O2RbRh in R-3m by LDA → enthalpy of formation -1.45 eV per atom
Au5Ag4Sb in P3m1 by r2SCAN → enthalpy of formation 0.10 eV per atom
Cr3Si-type Nb3Pt by LDA → enthalpy of formation -0.43 eV per atom
O3PuSc in Pnma by r2SCAN+U → enthalpy of formation -3.73 eV per atom
ordered In0.5Al0.5Sb in P2/m by r2SCAN → enthalpy of formation 0.08 eV per atom
As2In6PSb3 in C2 by PET-MAD-S 1.6 (machine-learned potential) → enthalpy of formation -0.28 eV per atom
VAu3 in I4/mmm by BLYP (remark: not the ground state) → enthalpy of formation 0.02 eV per atom
BiSe4Te in P2/m, 2D form, 1 layer by PET-MAD-S 1.6 (machine-learned potential) (remark: doubtful: it includes the strain energy of another functional's geometry) → enthalpy of formation -0.06 eV per atom
Li2MnP2O7 in P21/c by r2SCAN+U → enthalpy of formation -2.55 eV per atom
Ag2Mg4Zn in R-3m by r2SCAN → enthalpy of formation -0.10 eV per atom
ErPt in Pnma by r2SCAN → enthalpy of formation -1.44 eV per atom [experimental value: formation enthalpy -237 kJ/mol (powder, direct synthesis calorimetry)]
Br6CaNaSm in P-31c by r2SCAN+rVV10 → enthalpy of formation -2.11 eV per atom
Ba3Ge2P4 in C2/c by r2SCAN+rVV10 → enthalpy of formation -0.94 eV per atom
BaAuO4 in P-1 by HSE06 → enthalpy of formation -0.89 eV per atom
Al2Ge2Mg in P-3m1 by r2SCAN → enthalpy of formation -0.13 eV per atom
ScIrGa4Al in P4/mmm by r2SCAN → enthalpy of formation -0.55 eV per atom
NaTe3Y2 in Immm by r2SCAN → enthalpy of formation -1.56 eV per atom
AuNb2 in I4/mcm by SevenNet-l3i5 (machine-learned potential) → enthalpy of formation 0.05 eV per atom
CaO4Zn3 in P1, P1 order with 42% unlike pairs by SevenNet-l3i5 (machine-learned potential) → enthalpy of formation -1.74 eV per atom
In2Mg3Sn4 in C2/m by r2SCAN → enthalpy of formation 0.00 eV per atom
zinc-blende boron phosphide by vdW-DF3-opt2 → enthalpy of formation -0.45 eV per atom [experimental value: formation enthalpy -27.6 kcal/mol (cubic, 298 K)]
BaCrO6Te in C2 by r2SCAN → enthalpy of formation -2.05 eV per atom
Mg6CdAl in P4/mmm by mBEEF (remark: doubtful: it includes the strain energy of another functional's geometry) → enthalpy of formation -0.04 eV per atom
CuLaMn2O9Sr3 in Cm by r2SCAN+U → enthalpy of formation -2.62 eV per atom